According to revPBE+D3, D03 Fe3Ga in Fm-3m has an E_form of -0.14 eV atom⁻¹.
At the DFT (r2SCAN) level, La3Rh4As4 in Immm, No. 71 shows an E_form of -1.20 eV atom⁻¹.
At the MACE-MPA-0 (machine-learned potential) level, Re6IrCo in P4/mmm, No. 123 shows an E_form of -0.02 eV atom⁻¹.
According to DFT (r2SCAN), MgNi3Zn4 in P4/mmm, No. 123 has an E_form of -0.19 eV atom⁻¹.
According to DFT (r2SCAN), Y6AgGa5 in Cmmm, No. 65 has an E_form of -0.61 eV atom⁻¹.
At the MACE-MPA-0+D3(BJ) (machine-learned potential) level, Cs2SnSe3 in Cmcm, No. 63 shows an E_form of -0.94 eV atom⁻¹.
At the DFT (r2SCAN) level, ScPd2Mg2 in P-3m1 shows an E_form of -0.63 eV atom⁻¹.
According to DFT (r2SCAN), Cs3Hg3P2 in R-3m, No. 166 has an E_form of -0.09 eV atom⁻¹.
At the DFT (r2SCAN) level, SrNbSb2 in R-3m shows an E_form of -0.54 eV atom⁻¹.
At the DFT (r2SCAN) level, K2NiH5 in P4/mmm, No. 123 shows an E_form of -0.25 eV atom⁻¹.
According to r2SCAN+rVV10, ZnRh2O4 in Fd-3m, No. 227 has an E_form of -1.18 eV atom⁻¹.
According to hybrid DFT (HSE06), InSb3Se2Te4 in Imm2, No. 44 (remark: doubtful: it includes the strain energy of another functional's geometry) has an E_form of -0.01 eV atom⁻¹.
Measurements on SnO2 (rutile, P42/mnm) find a formation enthalpy of -138.8 kcal/mol. At the DFT-LDA level, SnO2 in I-4, No. 82 (remark: doubtful: it includes the strain energy of another functional's geometry) shows an E_form of -1.51 eV atom⁻¹.
At the r2SCAN+rVV10 level, GaAl2Sb3 in Cc, No. 9 shows an E_form of -0.22 eV atom⁻¹.
At the DFT-LDA level, C3H3BrN2Se3 in P2_1/m, No. 11 (remark: doubtful: it includes the strain energy of another functional's geometry) shows an E_form of 0.18 eV atom⁻¹.
Measurements on NaNbO3 (orthorhombic perovskite, Pbcm) find a formation enthalpy of -1299 kJ/mol (powder, 298 K, oxide melt solution calorimetry with thermochemical cycle). According to HSE06+D3, NaNbO3 in R3c has an E_form of -2.61 eV atom⁻¹.
At the vdW-DF-C09 level, LaAlGe in P6/mmm (remark: doubtful: it includes the strain energy of another functional's geometry) shows an E_form of -0.60 eV atom⁻¹.
At the DFT (r2SCAN) level, ZrPt2Cu in Pmmn, No. 59 shows an E_form of -0.90 eV atom⁻¹.
According to r2SCAN+U, Rb2Fe2O(AsO4)2 in Pnma, No. 62 has an E_form of -1.76 eV atom⁻¹.
According to r2SCAN+rVV10, InCr2BS6 in P42/nnm has an E_form of -0.58 eV atom⁻¹.
Measurements on YSb (Fm-3m) find a formation enthalpy of -50 kcal/mol (NaCl type). According to HSE06, corrected for spin-orbit coupling, B1 YSb has an E_form of -1.38 eV atom⁻¹.
At the DFT (r2SCAN) level, Ge3Sn2Se4Te in R3m, No. 160 shows an E_form of -0.22 eV atom⁻¹.
According to DFT (r2SCAN), SrCa4Rh2 in Ima2, No. 46 has an E_form of -0.22 eV atom⁻¹.
At the DFT (r2SCAN) level, pašavaite (Pd3Pb2Te2) shows an E_form of -0.41 eV atom⁻¹.